First-principles data

PET-MAD-S 1.6 (machine-learned potential) gives the neutral point defect Cu_Ag in NiAgCu5 intermetallic in I4mm, no. 107 (35-atom cell, from the pure elements) a formation energy of -0.25 eV.
DFT-r2SCAN predicts that La2Pt4Sn3Bi in P-4m2 has a states at the Fermi level of 0.58 per eV per atom.
r2SCAN+rVV10 gives AlSb (aluminium antimonide) in Cm, no. 8 a density of 4.05 g/cm³, an energy above competing phases of 170 meV/atom and a cohesive energy of 3.34 eV/atom. When AlSb (F-43m) is measured, the density is 4.26 g/cm³ (300 K). When AlSb (zincblende, F-43m) is measured, the cohesive energy is 165 kcal/mol.
r2SCAN+U gives Ba4Fe3O10 in Cmce a mean electron effective mass of 20.00 electron masses.
DFT-r2SCAN gives RhVO4 (rhodium orthovanadate) in I4_1md, no. 109 a computed band gap of 0.37 eV.
GW (G0W0@PBEsol) gives K2NaAg3C6N6 in P-31m, no. 162 a computed widest gap near the Fermi level of 4.395 eV and a computed gap between filled and empty levels of 4.395 eV.
r2SCAN+U predicts that Mn2Ge3O8 in C2/m (at 300 K) has a median free path (heat carriers) of 50 nm, a median speed (heat carriers) of 4.1 km/s and a median lifetime (heat carriers) of 12 ps.
DFT-r2SCAN gives Mg4NiPd intermetallic in P4/mmm, no. 123 a mean Bader charge (Mg) of 1.41 e, a mean Bader charge (Ni) of -2.91 e and a mean Bader charge (Pd) of -2.73 e.
DFT-r2SCAN gives Ba3AlSn2 in Pnma a net magnetic moment of 0.00 μB per atom.
r2SCAN + spin-orbit coupling gives Fe2IrCu intermetallic in Cmmm, no. 65 an orbital moments (spins along a, Fe) of 0.059 μB and an orbital moments (spins along b, Fe) of 0.063 μB.
BEEF-vdW gives the point defect Pd_Ni (next to 6 Fe and 6 Ni) in Fe2Ni7 intermetallic in P-31m, no. 162 (1 in 21) a density of states within about 0.4 eV of the Fermi level of 1.086 states/eV per atom, a spin polarisation near the Fermi level of -64.23 %, a net spin moment of the cell of 29.04 μB and a largest spin moment on one atom of 2.700 μB.
r2SCAN+U predicts that CoSb2O4 in P42/m has a volume of 15.5 Å³ per atom.
DFT-r2SCAN predicts that an isolated Ta solute atom in orthorhombic Ag3Sn (remark: it replaces Ag) has a heat of solution at saturation of 1.58 eV and a change of volume of 0.2 Å³ per solute atom.
r2SCAN+U gives In2CrWO8 in Cmmm an elastic constant (C44) of 47.8 GPa, an elastic constant (C55) of 130 GPa and an elastic constant (C66) of 29.9 GPa.
DFT-HSE06 predicts that tetradymite (Bi2Te2S) in R-3m has a computed band gap of 0.66 eV. Experimentally, it has a band gap of 0.22 eV (polycrystal, from the Seebeck coefficient against temperature).
DFT-HSE06 gives the thallium palladium fluoride TlPdF3 in Pm-3m, no. 221 a formation energy of -1.39 eV per atom.
r2SCAN+U gives manganoblödite (Na2Mn(SO4)2·4H2O) a mean on site force constant (Na) of 47 N/m, a mean on site force constant (Mn) of 152 N/m, a mean on site force constant (H) of 261 N/m, a mean on site force constant (S) of 1234 N/m and a mean on site force constant (O) of 421 N/m.
r2SCAN + spin-orbit coupling predicts that p-type conduction in KPF6 (potassium hexafluorophosphate) in R-3, no. 148 (remark: The holes are so heavy that they may hop rather than move in bands, which the calculation assumes) has a Seebeck coefficient at 300 K (doping 1e+18 per cm³) of 750 μV/K, a Seebeck coefficient at 300 K (doping 1e+19 per cm³) of 552 μV/K, a Seebeck coefficient at 300 K (doping 1e+20 per cm³) of 355 μV/K and a Seebeck coefficient at 300 K (doping 1e+21 per cm³) of 168 μV/K.
r2SCAN + spin-orbit coupling predicts that FeNiGaAl intermetallic in F-43m, no. 216 has an orbital moments (spins along c, Ni) of 0.000 μB and an orbital moments (spins along a, Ni) of 0.004 μB.
DFT-r2SCAN predicts that half-Heusler YAuSn has a volume of 25.0 Å³ per atom. In experiments on YAuSn (P63mc), the volume is 22.87 Å³/atom (diffraction).
r2SCAN+U+rVV10 predicts that VO(SO4)·6H2O in P-1, no. 2 has a volume of 8.6 Å³ per atom.
r2SCAN+U gives the calcium gallium molybdenum oxide CaGa2MoO6 in C2/c, no. 15 a nearest neighbours (Ga–O) of 1.82 Å, a nearest neighbours (Mo–O) of 1.97 Å and a nearest neighbours (Ca–O) of 2.27 Å.
DFT-HSE06 gives GaAl2B2P5 in Imm2, no. 44 (on the lattice of GaAl2B2As5) a computed band gap of 1.50 eV.
r2SCAN+U predicts that the rubidium calcium cerium chloride RbCa2CeCl8 in P2/m, no. 10 has a volume of 31.6 Å³ per atom.